compound, space group, system, method, remark, result, measured
Ca6In2O, "Fm-3m, #225", -, r2SCAN, "metallic, and in good metals electrons carry most of the heat", ratio of bulk modulus to shear modulus 2.85; longitudinal speed of sound 4.06 km/s; v_t 1.98 km/s; Debye-averaged speed of sound 2.23 km/s; θ_Debye 220 K; lower limit of lattice thermal conductivity 0.49 W/m·K, -
BeS2SeZn2, "P3m1, #156", -, M11-L, -, hole effective mass m_h* harmonically averaged over directions 0.453 m_0, -
Ba3Ni2O5, "Cmcm, #63", -, "PET-OMat, harmonic, on a structure that the potential relaxed and DFT didn't", -, "lowest zone-center optical phonon frequency (MLIP, imaginary shown as negative) 31 cm⁻¹; highest Γ-point phonon frequency without LO-TO splitting (machine-learning potential) 620 cm⁻¹; lowest cell-doubling zone-boundary phonon frequency (MLIP, imaginary modes shown as negative) 23 cm⁻¹; largest imaginary phonon frequency from a machine-learning potential (given as negative, 0 if none) 0 cm⁻¹; maximum phonon frequency (machine-learning potential) 626 cm⁻¹; ⟨ω_ph⟩ (ML potential) 225 cm⁻¹", -
Nb3Ru, "Cmcm, #63", -, r2SCAN, -, cell volume per atom 16.7 Å³/atom, -
amorphous Zn14.1Mg13.7In13.2Ga4.6O54.4, -, -, r2SCAN+rVV10, a learned potential made the glass, specific mass 5.38 g/cc, -
orthorhombic Ta₂Pd₃Se₈, "Pbam, no. 55", "Er atom occupying a Pd lattice site, Wyckoff position 4g (0.14, 0.28, 0), chemical potential limit giving the lowest defect formation energy", r2SCAN with HSE06 band edges, -, formation energy with the Fermi level at midgap 1.64 eV, -
BaCaCuO3, "C2/m, #12", -, r2SCAN+U, -, E_hull 41 meV atom⁻¹; volumetric mass density 5.47 g/cc, -
CoNi3, I4/mmm, -, r2SCAN+rVV10, -, enthalpy of formation 0.00 eV/atom, -
Pd(SO4)2, C2/m, -, r2SCAN+rVV10 and r2SCAN, -, Froehlich coupling parameter of the electron polaron 2.10; electron polaron stabilization energy 162 meV; polaron mass for electrons 5.1 m_0; average ħω_LO 77 meV, -
MgHg3Te4, P-43m, Li on Hg's site, HSE06, -, charge-state transition level (0/1−) referenced to the VBM 0.03 eV; charge-state transition level (0/1−) under the CBM 0.74 eV, -
PdTmZn, "Pnma, #62", -, r2SCAN, -, ε_2 at 3 eV excluding the intraband (Drude) term 9.9; ε_2 at 5 eV excluding the intraband (Drude) term 5.5, -
Bi2NiRuZr2, "I-42d, #122", -, PBEsol, -, computed E_g^dir 0.706 eV, -
MnRh2Ti, "P4/mmm, #123", on the lattice of TiMnCo2, PBEsol, -, M_orb for the most magnetic atomic species 0.019 Bohr magnetons, -
Ca2ZnWN4, Pmn21, -, r2SCAN, -, E_hull 58 meV atom⁻¹; cohesive energy 5.05 eV/atom; volumetric mass density 5.29 g/cc; formation enthalpy with spin-orbit coupling -0.947 eV/atom, -
Br6In2KTi, "P-1, #2", -, r2SCAN+U+rVV10, -, mean Bader effective charge Q_B of K 0.85 e; mean Bader effective charge Q_B of In 0.74 e; mean Bader effective charge Q_B of Ti 1.81 e; mean Bader effective charge Q_B of Br -0.69 e, -
Ge4Pd5Pt4, "P-1, #2", "neutral Pt vacancy (VPt), 26-atom cell", MS2, -, electronic density of states near the Fermi level (within about 0.4 eV) 0.348 states/eV per atom, -
amorphous In2O3, -, "Pd on In's site, mean over sites", HSE06, this method failed its lab check; a learned potential made the glass; only 2 of 6 sites gave a value, U_eff = E(q+1) + E(q−1) − 2E(q) at q = -2 0.44 eV, -
Cd3ClI2Sb, "Pm, #6", -, HSE06, -, a-axis length 7.479 angstrom; lattice parameter b 4.726 angstrom; length of lattice vector c 7.813 angstrom; volumetric mass density 4.502 g/cc; ⟨d_NN⟩ 2.743 angstrom; interaxial angle β in the conventional cell 92.07 °, -
MnSbTe4, "C2/m, #12", -, r2SCAN+rVV10, -, saturation magnetization 0.20 T; degree of spin polarisation at the Fermi energy 22 %, -
H9Rb2Re, "P-62m, #189", -, HSE06, -, computed VBM–CBM gap 6.22 eV, -
Cu2S2SeSn, "Cc, #9", -, PET-OMAD-S (machine-learned potential), -, frequency of the lowest Γ-point optical mode (negative values denote imaginary frequencies) 45.94 cm⁻¹, -
P2SiSr, "I-42d, #122", n-type carriers, HSE06 + SOC, -, Seebeck coefficient at 900 K and a carrier concentration of 1e+18 cm⁻³ -752 μV K⁻¹; Seebeck coefficient at 900 K and a carrier concentration of 1e+19 cm⁻³ -554 μV K⁻¹; Seebeck coefficient at 900 K and a carrier concentration of 1e+20 cm⁻³ -357 μV K⁻¹; Seebeck coefficient at 900 K and a carrier concentration of 1e+21 cm⁻³ -168 μV K⁻¹, -
O13Sr5V3, "P63/m, #176", -, r2SCAN shifted to the HSE06 gap, -, threshold energy for direct absorption of 1 per micrometer 3.56 eV; computed onset–gap separation (E_onset − E_gap) 0.08 eV; threshold energy for direct absorption of 10 per micrometer 6.05 eV; coefficient of direct absorption for 589 nm light 0.00 per μm; ideal solar cell efficiency for a 0.5 μm thick absorber with direct absorption only 0.9 %, -
GaLaNPd, "P4/nmm, #129", -, WC, -, computed VBM–CBM gap 0.00 eV, -
AlGaN2, "Pmc21, #26", -, r2SCAN, -, nearest-neighbour Al–N distance 1.89 angstrom; nearest-neighbour Ga–N distance 1.94 angstrom, -
Ba2O3Sr, "P-3m1, #164", -, r2SCAN, -, F_vib(50 K) 33 meV atom⁻¹; F_vib(100 K) 29 meV atom⁻¹; F_vib(200 K) 10 meV atom⁻¹; F_vib(298 K) -20 meV atom⁻¹; F_vib(600 K) -153 meV atom⁻¹; F_vib(1000 K) -389 meV atom⁻¹, -
AgBiP2Se6, "R-3, #148", -, r2SCAN0, -, a-axis length 6.693 angstrom; length of lattice vector c 42.010 angstrom, "a = 6.652, c = 39.615 Å (293 K, diffraction)"
Al5FeMn4, "C2/m, #12", -, r2SCAN, -, maximum magnetic moment on an individual atom 3.20 Bohr magnetons; saturation magnetization 0.00 T; magnitude of the spin polarization at the Fermi level 0.00 %; ferromagnetic stabilization energy relative to the lowest competing magnetic order -36 meV per magnetic atom, -
C2GaMn6Si, "Fm-3m, #225", "double counting: fixed, bands: r2scan, kelvin: 600", r2SCAN+DMFT at 600 K with a fixed double counting, -, "minimum of the magnetic-ion character at the VBM and at the CBM (DMFT, 0 if gapless or if the gap is set by a wide band) 0.00 %", -
hexagonal ZrNi3(10-10)/rhombohedral SrCN2(01-12) junction, -, -, r2SCAN+rVV10, -, shortest interatomic distance across the interface 2.13 angstrom; interfacial dipole shift 1.51 eV, -
Pd14SbSn, "P4/mmm, #123", -, r2SCAN, -, 4d-projected local density of states at the Fermi level per eV per palladium atom 0.75; 5s-projected local density of states at the Fermi level per eV per tin atom 0.11; 5p-projected local density of states at the Fermi level per eV per tin atom 0.23; 5s-projected local density of states at the Fermi level per eV per antimony atom 0.14; 5p-projected local density of states at the Fermi level per eV per antimony atom 0.30, -
CuN2P, "I-42d, #122", -2.4% biaxial strain in the (110) plane, LDA, -, cell volume per atom 9.0 Å³/atom, -